[r2SCAN+U] Sr3CaCoO6 in R-3c, No. 167: constant-volume heat capacity (Cv, 50 K) = 32 J/(mol K), constant-volume heat capacity (Cv, 100 K) = 97 J/(mol K), constant-volume heat capacity (Cv, 200 K) = 186 J/(mol K), constant-volume heat capacity (Cv, 298 K) = 226 J/(mol K), constant-volume heat capacity (Cv, 600 K) = 261 J/(mol K), constant-volume heat capacity (Cv, 1000 K) = 270 J/(mol K)
[r²SCAN] Ir3Ge7 in Im-3m, No. 229: constant-volume heat capacity (Cv, 50 K) = 62 J/(mol K), constant-volume heat capacity (Cv, 100 K) = 156 J/(mol K), constant-volume heat capacity (Cv, 200 K) = 219 J/(mol K), constant-volume heat capacity (Cv, 298 K) = 235 J/(mol K), constant-volume heat capacity (Cv, 600 K) = 246 J/(mol K), constant-volume heat capacity (Cv, 1000 K) = 248 J/(mol K)
[r2SCAN+rVV10] Ag2ZnGeTe4 in I-4, No. 82: constant-volume heat capacity (Cv, 50 K) = 97.6 J/(mol K), constant-volume heat capacity (Cv, 100 K) = 155.2 J/(mol K), constant-volume heat capacity (Cv, 200 K) = 185.6 J/(mol K), constant-volume heat capacity (Cv, 298 K) = 192.8 J/(mol K), constant-volume heat capacity (Cv, 600 K) = 197.6 J/(mol K), constant-volume heat capacity (Cv, 1000 K) = 199.2 J/(mol K)
[r²SCAN] UFe2Ge2 in I4/mmm, No. 139: constant-volume heat capacity (Cv, 50 K) = 42.0 J/(mol K), constant-volume heat capacity (Cv, 100 K) = 81.0 J/(mol K), constant-volume heat capacity (Cv, 200 K) = 110.0 J/(mol K), constant-volume heat capacity (Cv, 298 K) = 117.5 J/(mol K), constant-volume heat capacity (Cv, 600 K) = 123.0 J/(mol K), constant-volume heat capacity (Cv, 1000 K) = 124.0 J/(mol K)
[r2SCAN+rVV10] Re2O4Cl5 in P1, No. 1: constant-volume heat capacity (Cv, 50 K) = 85 J/(mol K), constant-volume heat capacity (Cv, 100 K) = 142 J/(mol K), constant-volume heat capacity (Cv, 200 K) = 200 J/(mol K), constant-volume heat capacity (Cv, 298 K) = 226 J/(mol K), constant-volume heat capacity (Cv, 600 K) = 256 J/(mol K), constant-volume heat capacity (Cv, 1000 K) = 267 J/(mol K)
[r²SCAN] Ni7Si in Fm-3m: constant-volume heat capacity (Cv, 50 K) = 25.6 J/(mol K), constant-volume heat capacity (Cv, 100 K) = 94.4 J/(mol K), constant-volume heat capacity (Cv, 200 K) = 160.8 J/(mol K), constant-volume heat capacity (Cv, 298 K) = 180.8 J/(mol K), constant-volume heat capacity (Cv, 600 K) = 194.4 J/(mol K), constant-volume heat capacity (Cv, 1000 K) = 197.6 J/(mol K)
[r²SCAN] ScVCo2Sb2 in Pmn21, No. 31: constant-volume heat capacity (Cv, 50 K) = 26.4 J/(mol K), constant-volume heat capacity (Cv, 100 K) = 78.0 J/(mol K), constant-volume heat capacity (Cv, 200 K) = 123.6 J/(mol K), constant-volume heat capacity (Cv, 298 K) = 136.8 J/(mol K), constant-volume heat capacity (Cv, 600 K) = 146.4 J/(mol K), constant-volume heat capacity (Cv, 1000 K) = 148.2 J/(mol K)
[r2SCAN+U] cubic cesium manganese fluoride (CsMnF3): constant-volume heat capacity (Cv, 50 K) = 30.0 J/(mol K), constant-volume heat capacity (Cv, 100 K) = 71.0 J/(mol K), constant-volume heat capacity (Cv, 200 K) = 105.0 J/(mol K), constant-volume heat capacity (Cv, 298 K) = 115.0 J/(mol K), constant-volume heat capacity (Cv, 600 K) = 122.0 J/(mol K), constant-volume heat capacity (Cv, 1000 K) = 124.0 J/(mol K)
[r²SCAN] Mg2Si2As3P in C2, No. 5: constant-volume heat capacity (Cv, 50 K) = 40.0 J/(mol K), constant-volume heat capacity (Cv, 100 K) = 90.4 J/(mol K), constant-volume heat capacity (Cv, 200 K) = 151.2 J/(mol K), constant-volume heat capacity (Cv, 298 K) = 174.4 J/(mol K), constant-volume heat capacity (Cv, 600 K) = 192.8 J/(mol K), constant-volume heat capacity (Cv, 1000 K) = 196.8 J/(mol K)
[r²SCAN] CaRh2O4 in Fd-3m: constant-volume heat capacity (Cv, 50 K) = 14.7 J/(mol K), constant-volume heat capacity (Cv, 100 K) = 44.8 J/(mol K), constant-volume heat capacity (Cv, 200 K) = 99.4 J/(mol K), constant-volume heat capacity (Cv, 298 K) = 130.9 J/(mol K), constant-volume heat capacity (Cv, 600 K) = 161.7 J/(mol K), constant-volume heat capacity (Cv, 1000 K) = 169.4 J/(mol K)
[r²SCAN] CaIr(BO3)2 in R-3: constant-volume heat capacity (Cv, 50 K) = 18 J/(mol K), constant-volume heat capacity (Cv, 100 K) = 58 J/(mol K), constant-volume heat capacity (Cv, 200 K) = 118 J/(mol K), constant-volume heat capacity (Cv, 298 K) = 156 J/(mol K), constant-volume heat capacity (Cv, 600 K) = 212 J/(mol K), constant-volume heat capacity (Cv, 1000 K) = 234 J/(mol K)
[r2SCAN+rVV10] Na6MnSe4 in P63mc, No. 186: constant-volume heat capacity (Cv, 50 K) = 101 J/(mol K), constant-volume heat capacity (Cv, 100 K) = 196 J/(mol K), constant-volume heat capacity (Cv, 200 K) = 250 J/(mol K), constant-volume heat capacity (Cv, 298 K) = 263 J/(mol K), constant-volume heat capacity (Cv, 600 K) = 272 J/(mol K), constant-volume heat capacity (Cv, 1000 K) = 273 J/(mol K)
[r2SCAN+U] Bi2MnSnO6 in R3, No. 146: constant-volume heat capacity (Cv, 50 K) = 47 J/(mol K), constant-volume heat capacity (Cv, 100 K) = 102 J/(mol K), constant-volume heat capacity (Cv, 200 K) = 174 J/(mol K), constant-volume heat capacity (Cv, 298 K) = 207 J/(mol K), constant-volume heat capacity (Cv, 600 K) = 237 J/(mol K), constant-volume heat capacity (Cv, 1000 K) = 245 J/(mol K)
[r2SCAN+rVV10] salesite basic copper iodate (Cu(IO3)(OH)): constant-volume heat capacity (Cv, 50 K) = 23.8 J/(mol K), constant-volume heat capacity (Cv, 100 K) = 54.6 J/(mol K), constant-volume heat capacity (Cv, 200 K) = 95.9 J/(mol K), constant-volume heat capacity (Cv, 298 K) = 121.1 J/(mol K), constant-volume heat capacity (Cv, 600 K) = 150.5 J/(mol K), constant-volume heat capacity (Cv, 1000 K) = 161.7 J/(mol K)
[r²SCAN] Nb2CAs MAX phase in P63/mmc: constant-volume heat capacity (Cv, 50 K) = 12.0 J/(mol K), constant-volume heat capacity (Cv, 100 K) = 42.0 J/(mol K), constant-volume heat capacity (Cv, 200 K) = 70.8 J/(mol K), constant-volume heat capacity (Cv, 298 K) = 83.2 J/(mol K), constant-volume heat capacity (Cv, 600 K) = 94.8 J/(mol K), constant-volume heat capacity (Cv, 1000 K) = 98.0 J/(mol K)
[r²SCAN] Cd3Al2Si3O12 in Ia-3d: constant-volume heat capacity (Cv, 50 K) = 40 J/(mol K), constant-volume heat capacity (Cv, 100 K) = 116 J/(mol K), constant-volume heat capacity (Cv, 200 K) = 252 J/(mol K), constant-volume heat capacity (Cv, 298 K) = 338 J/(mol K), constant-volume heat capacity (Cv, 600 K) = 444 J/(mol K), constant-volume heat capacity (Cv, 1000 K) = 476 J/(mol K)
[r²SCAN] gallium tantalate (GaTaO4) in Pnc2, No. 30: constant-volume heat capacity (Cv, 50 K) = 13.8 J/(mol K), constant-volume heat capacity (Cv, 100 K) = 41.4 J/(mol K), constant-volume heat capacity (Cv, 200 K) = 85.8 J/(mol K), constant-volume heat capacity (Cv, 298 K) = 111.0 J/(mol K), constant-volume heat capacity (Cv, 600 K) = 137.4 J/(mol K), constant-volume heat capacity (Cv, 1000 K) = 144.6 J/(mol K)
[r²SCAN] stannite Cu2CdSnS4 in I-42m: constant-volume heat capacity (Cv, 50 K) = 64.0 J/(mol K), constant-volume heat capacity (Cv, 100 K) = 116.8 J/(mol K), constant-volume heat capacity (Cv, 200 K) = 167.2 J/(mol K), constant-volume heat capacity (Cv, 298 K) = 183.2 J/(mol K), constant-volume heat capacity (Cv, 600 K) = 195.2 J/(mol K), constant-volume heat capacity (Cv, 1000 K) = 198.4 J/(mol K)
[r2SCAN+rVV10] CsPt2Se3 in R-3m: constant-volume heat capacity (Cv, 50 K) = 59.4 J/(mol K), constant-volume heat capacity (Cv, 100 K) = 105.0 J/(mol K), constant-volume heat capacity (Cv, 200 K) = 135.0 J/(mol K), constant-volume heat capacity (Cv, 298 K) = 142.8 J/(mol K), constant-volume heat capacity (Cv, 600 K) = 148.2 J/(mol K), constant-volume heat capacity (Cv, 1000 K) = 148.8 J/(mol K)
[r2SCAN+U] GdFeO3-type bismuth manganite (BiMnO3): constant-volume heat capacity (Cv, 50 K) = 22.5 J/(mol K), constant-volume heat capacity (Cv, 100 K) = 49.5 J/(mol K), constant-volume heat capacity (Cv, 200 K) = 87.0 J/(mol K), constant-volume heat capacity (Cv, 298 K) = 104.0 J/(mol K), constant-volume heat capacity (Cv, 600 K) = 119.0 J/(mol K), constant-volume heat capacity (Cv, 1000 K) = 122.5 J/(mol K)
[r²SCAN] AgVO3 in P21/m: constant-volume heat capacity (Cv, 50 K) = 27.0 J/(mol K), constant-volume heat capacity (Cv, 100 K) = 51.5 J/(mol K), constant-volume heat capacity (Cv, 200 K) = 80.5 J/(mol K), constant-volume heat capacity (Cv, 298 K) = 96.0 J/(mol K), constant-volume heat capacity (Cv, 600 K) = 115.0 J/(mol K), constant-volume heat capacity (Cv, 1000 K) = 121.0 J/(mol K)
[r²SCAN] CrBON in Pmc21, No. 26: constant-volume heat capacity (Cv, 50 K) = 3.2 J/(mol K), constant-volume heat capacity (Cv, 100 K) = 14.4 J/(mol K), constant-volume heat capacity (Cv, 200 K) = 40.0 J/(mol K), constant-volume heat capacity (Cv, 298 K) = 58.8 J/(mol K), constant-volume heat capacity (Cv, 600 K) = 84.8 J/(mol K), constant-volume heat capacity (Cv, 1000 K) = 94.0 J/(mol K)
[r²SCAN] gamma-BiB3O6 in P21/c: constant-volume heat capacity (Cv, 50 K) = 19 J/(mol K), constant-volume heat capacity (Cv, 100 K) = 44 J/(mol K), constant-volume heat capacity (Cv, 200 K) = 93 J/(mol K), constant-volume heat capacity (Cv, 298 K) = 135 J/(mol K), constant-volume heat capacity (Cv, 600 K) = 203 J/(mol K), constant-volume heat capacity (Cv, 1000 K) = 230 J/(mol K) [expt.: BiB3O6 (C2): heat capacity 169 J/(mol K) (323 K)]
[r²SCAN] Sr2Hf7O16 in R-3, No. 148: constant-volume heat capacity (Cv, 50 K) = 78 J/(mol K), constant-volume heat capacity (Cv, 100 K) = 208 J/(mol K), constant-volume heat capacity (Cv, 200 K) = 388 J/(mol K), constant-volume heat capacity (Cv, 298 K) = 482 J/(mol K), constant-volume heat capacity (Cv, 600 K) = 580 J/(mol K), constant-volume heat capacity (Cv, 1000 K) = 608 J/(mol K)
[r²SCAN] PbNiIO6 in P312, No. 149: constant-volume heat capacity (Cv, 50 K) = 35.1 J/(mol K), constant-volume heat capacity (Cv, 100 K) = 72.9 J/(mol K), constant-volume heat capacity (Cv, 200 K) = 134.1 J/(mol K), constant-volume heat capacity (Cv, 298 K) = 170.1 J/(mol K), constant-volume heat capacity (Cv, 600 K) = 207.9 J/(mol K), constant-volume heat capacity (Cv, 1000 K) = 217.8 J/(mol K)
[r²SCAN] Gd3ZnAlS7 in P63: constant-volume heat capacity (Cv, 50 K) = 78 J/(mol K), constant-volume heat capacity (Cv, 100 K) = 163 J/(mol K), constant-volume heat capacity (Cv, 200 K) = 244 J/(mol K), constant-volume heat capacity (Cv, 298 K) = 270 J/(mol K), constant-volume heat capacity (Cv, 600 K) = 292 J/(mol K), constant-volume heat capacity (Cv, 1000 K) = 296 J/(mol K)
[r²SCAN] rock-salt lithium chloride (LiCl) in Fm-3m, No. 225: constant-volume heat capacity (Cv, 50 K) = 9.4 J/(mol K), constant-volume heat capacity (Cv, 100 K) = 27.8 J/(mol K), constant-volume heat capacity (Cv, 200 K) = 42.0 J/(mol K), constant-volume heat capacity (Cv, 298 K) = 46.0 J/(mol K), constant-volume heat capacity (Cv, 600 K) = 48.8 J/(mol K), constant-volume heat capacity (Cv, 1000 K) = 49.6 J/(mol K) [expt.: heat capacity 48 J/(mol K) (298.15 K, evaluated compilation)]
[r²SCAN] Cu2Al2SeS3 in C2: constant-volume heat capacity (Cv, 50 K) = 45.6 J/(mol K), constant-volume heat capacity (Cv, 100 K) = 96.8 J/(mol K), constant-volume heat capacity (Cv, 200 K) = 153.6 J/(mol K), constant-volume heat capacity (Cv, 298 K) = 175.2 J/(mol K), constant-volume heat capacity (Cv, 600 K) = 192.8 J/(mol K), constant-volume heat capacity (Cv, 1000 K) = 196.8 J/(mol K)
[r²SCAN] chromium titanium aluminum carbide (TiCr2AlC2) in P63/mmc, No. 194: constant-volume heat capacity (Cv, 50 K) = 6.0 J/(mol K), constant-volume heat capacity (Cv, 100 K) = 36.0 J/(mol K), constant-volume heat capacity (Cv, 200 K) = 84.6 J/(mol K), constant-volume heat capacity (Cv, 298 K) = 110.4 J/(mol K), constant-volume heat capacity (Cv, 600 K) = 137.4 J/(mol K), constant-volume heat capacity (Cv, 1000 K) = 145.2 J/(mol K)
[r²SCAN] BaSr3Si2 in Pmc21, No. 26: constant-volume heat capacity (Cv, 50 K) = 69.6 J/(mol K), constant-volume heat capacity (Cv, 100 K) = 114.6 J/(mol K), constant-volume heat capacity (Cv, 200 K) = 139.2 J/(mol K), constant-volume heat capacity (Cv, 298 K) = 144.6 J/(mol K), constant-volume heat capacity (Cv, 600 K) = 148.2 J/(mol K), constant-volume heat capacity (Cv, 1000 K) = 149.4 J/(mol K)
[r2SCAN+rVV10] CaSn2N2 in R-3m, No. 166: constant-volume heat capacity (Cv, 50 K) = 24.5 J/(mol K), constant-volume heat capacity (Cv, 100 K) = 55.0 J/(mol K), constant-volume heat capacity (Cv, 200 K) = 91.0 J/(mol K), constant-volume heat capacity (Cv, 298 K) = 106.5 J/(mol K), constant-volume heat capacity (Cv, 600 K) = 119.5 J/(mol K), constant-volume heat capacity (Cv, 1000 K) = 123.0 J/(mol K)
[r2SCAN+rVV10] C2H6O in Pc: constant-volume heat capacity (Cv, 50 K) = 22.5 J/(mol K), constant-volume heat capacity (Cv, 100 K) = 40.5 J/(mol K), constant-volume heat capacity (Cv, 200 K) = 58.5 J/(mol K), constant-volume heat capacity (Cv, 298 K) = 73.8 J/(mol K), constant-volume heat capacity (Cv, 600 K) = 122.4 J/(mol K), constant-volume heat capacity (Cv, 1000 K) = 161.1 J/(mol K)